Formula; Symmetry; System; Method; Remark; Result; measured
GdThSb2; R-3m; -; r2SCAN+rVV10; -; mean energy for a set of vacant lattice sites 2.25 eV; -
ZnSc2O4; Fd-3m; Dy at the Sc position (DySc); r2SCAN with HSE06 band edges; 4f levels left out; "transition level ε(+/0) measured from the VBM 0.24 eV; transition level ε(+/0) measured down from the CBM 4.64 eV"; -
Ba2HfO4; I4/mmm; Nb at the Hf position (NbHf); HSE06; -; "transition level ε(+/0) measured from the VBM 3.68 eV; transition level ε(+/0) measured down from the CBM 1.18 eV; transition level ε(0/-) measured from the VBM 4.47 eV; transition level ε(0/-) measured down from the CBM 0.38 eV"; -
BaGeWO6; P-31c; -; r²SCAN; -; "ab-plane hole mass 2.6 m0; c-axis hole effective mass 1.6 m0"; -
CsVO2(SeO3); P21; (001) facet, O-terminated, with Se and O beneath, from the bulk band edges; HSE06; -; conduction band minimum below the vacuum level 3.59 eV; -
La16CoO16Se3S8(100) surface; Cm; -; r²SCAN; -; specific surface energy 0.61 J m-2; -
Ga2SnO4F2; Pnma; -; r²SCAN; -; maximum directional lattice thermal conductivity at 300 K from the Boltzmann transport equation with r2SCAN 6.56 W/(m·K); -
Zr4CSb2As(11-20) surface; P-3m1; 7.2 Å film; PBEsol; -; specific surface energy 1.56 J m-2; -
ZrN(100) deposited on LaMg2(100); -; -; r2SCAN+rVV10; -; "work of separation 1.75 J m-2; shortest interatomic distance across the interface 2.24 Å; work function difference (ZrN minus LaMg2) -1.36 eV"; -
glassy O0.6Ga0.4; -; Zn at the Ga position (ZnGa), mean over sites, Fermi level at the valence band's top, against hcp Zn and α-Ga; r²SCAN; "the same calculation in HSE06 failed its lab check; a learned potential made the glass"; "formation energy E^f[X^q] at q = 0 2.77 eV; formation energy E^f[X^q] at q = -1 3.24 eV"; -
Ti2Bi3Sb; Fmm2; -; r²SCAN; metallic, and in good metals electrons carry most of the heat; "B/G ratio 1.81; vl 3.66 km s⁻¹; speed of sound (transverse waves) 2.06 km s⁻¹; average speed of sound 2.30 km s⁻¹; TD 238 K; glass limit of κ_lat 0.52 W/(m·K)"; -
PbSe2; I4/mcm; holes; r2SCAN + SOC; The undoped crystal's own electrons and holes change the coefficient by 10 μV/K or more up to 10²⁰ per cm³ at 300 K, up to 10²⁰ at 600 K and up to 10²⁰ at 900 K, and the second set's often at heavier doping and lower temperature too. Those values, of which some even have their sign reversed, hang on the overlap, and on giving electrons and holes the same relaxation time. r2SCAN can close a real gap. HSE06 gives these bands no gap; "Seebeck coefficient at 300 K and a carrier concentration of 1e+18 cm⁻³ -26 μV/K; Seebeck coefficient at 300 K and a carrier concentration of 1e+19 cm⁻³ -17 μV/K; Seebeck coefficient at 300 K and a carrier concentration of 1e+20 cm⁻³ 65 μV/K; Seebeck coefficient at 300 K and a carrier concentration of 1e+21 cm⁻³ 26 μV/K"; -
Bi2MgO4; P42/mbc; -; r²SCAN; -; "ρ 7.44 g/cm^3; E_hull (compound itself excluded from the hull) 13 meV per atom; E_coh 4.26 eV/atom"; -
RbLiFe2Br8; C2/m; -; r2SCAN+U+rVV10; -; "Bader partial charge averaged over Rb sites 0.88 e; Bader partial charge averaged over Li sites 0.91 e; Bader partial charge averaged over Fe sites 1.43 e; Bader partial charge averaged over Br sites -0.58 e"; -
Mg3N2 (magnesium nitride); R-3c; hole transport; HSE06 + SOC; -; (PF/τ)_max (300 K, abs(S) ≥ 100 μV/K) 12 ×10¹⁰ W/(m K² s); -
Ti2Mn2Co2GaAl; P-4m2; -; PBEsol+DMFT; -; "maximum dynamically screened moment of a d shell in the paramagnetic state 1.174 Bohr magnetons; instantaneous d-shell moment (maximum over sites) 2.117 Bohr magnetons; quasiparticle mass enhancement 1.885"; -
InS (indium monosulfide); P63/mmc; at 300 K; r2SCAN+rVV10; -; "lattice thermal conductivity along the a axis 14 W/(m·K); κph ∥ b 14 W/(m·K); lattice thermal conductivity along the c axis 2.1 W/(m·K)"; -
Ba2SnTe2F2; P-4m2; -; r2SCAN+rVV10; -; formation energy per atom -2.42 eV/atom; -
C12H10O2PbS2; P21/c; -; HSE06; -; computed electronic band gap 1.88 eV; -
In2SnO5; Cmcm; hole transport; HSE06 + SOC; -; "Seebeck coefficient at 600 K and a carrier concentration of 1e+18 cm⁻³ 769 μV/K; Seebeck coefficient at 600 K and a carrier concentration of 1e+19 cm⁻³ 571 μV/K; Seebeck coefficient at 600 K and a carrier concentration of 1e+20 cm⁻³ 373 μV/K; Seebeck coefficient at 600 K and a carrier concentration of 1e+21 cm⁻³ 183 μV/K"; -
Ba4TiP4; P42/nmc; -; HSE06; -; "computed smallest valence-to-conduction band separation at the same k-point 1.37 eV; computed Eg (with SOC) 1.26 eV"; -
Ca2N/1L-PtTe2 junction; -; -; r2SCAN+rVV10 with HSE06 band edges; this method failed a lab check: a barrier's change between two contacts, against spectra; "Schottky barrier Φn 0.629 eV; Schottky barrier Φp 0.0219 eV"; -
Mo4Mn; I4/m; -; r²SCAN; -; "AFM–PM transition temperature TN 695 K; mean-field transition temperature TMF 813 K; spin wave (SW) bandwidth WSW 205 meV"; -
Ti4GaCuZn6; P2/m; 1 + 1 superlattice; PBEsol+SOC; -; "density of states within about 0.4 eV of the Fermi energy 0.754 states/eV per atom; largest local magnetic moment (spin contribution) 0.812 Bohr magnetons; max. abs. orbital moment on a single atom 0.013 Bohr magnetons"; -
Ba2GeSi; P21/m; -; r²SCAN; -; resistivity × MFP, worst axis 168 ×10⁻¹⁶ Ω m²; -
dwornikite (NiSO4·H2O); -; -; r2SCAN+U; -; "dω_max/dP -9.3 cm-1/GPa; mode Grüneisen parameter of the highest-frequency phonon -0.18; smallest Gruneisen parameter of phonon modes at 50 cm-1 and above -3.4; B 63 GPa"; bulk modulus = 60 GPa (monoclinic kieserite type (alpha), high-pressure crystallography)
Sc2NiCu2; I4/mmm; -; MACE-MPA-0 (machine-learned potential); -; formation energy per atom -0.34 eV/atom; -
CsUPuO6; Imma; -; r2SCAN+U; -; "depth of the other spin channel's band edge below the valence band maximum 0.62 eV; opposite-spin conduction band edge above the CBM 0.56 eV"; -
SrCoNiAs2; I-4m2; -; r²SCAN; -; "modulus of elasticity in shear 40.8 GPa; Young's modulus 103 GPa; Poisson's ratio ν 0.27; ρ 6.45 g/cm^3; B 69.9 GPa; universal elastic anisotropy index 1.2"; -
V4ZnC2As; P-6m2; -; PET-OMat-S (machine-learned potential); -; "single-crystal elastic constant C44 116.6 GPa; Poisson's ratio (Voigt–Reuss–Hill average) 0.241; vL (polycrystal) 6.756 km s⁻¹; transverse sound velocity vt of the polycrystalline aggregate 3.948 km s⁻¹; θD from the mean sound velocity 568.4 K"; -
beta-erbium dihydride; -; +1% biaxial strain in the (110) plane; r²SCAN; -; "density of states within about 0.2 eV of the Fermi energy 0.781 states/eV per atom; mean Fermi velocity ⟨vF⟩ 1.777 10⁵ m/s; near-EF spin polarization -72.04 %; largest local magnetic moment (spin contribution) 2.784 Bohr magnetons; elastic strain energy -198.5 meV per atom; mean biaxial stress (tension positive) 2.560 GPa"; unstrained ErH2 (Fm-3m): ordered moment = 2.75 μB (powder, for Er, 166Er Mössbauer hyperfine field)
CaMgO2 (calcium magnesium oxide); Pnma; -; r2SCAN shifted to the HSE06 gap; -; "a-axis refractive index at 589 nm 1.81; nb(589 nm) 1.83; refractive index for 589 nm light polarised parallel to the c-axis 1.80"; -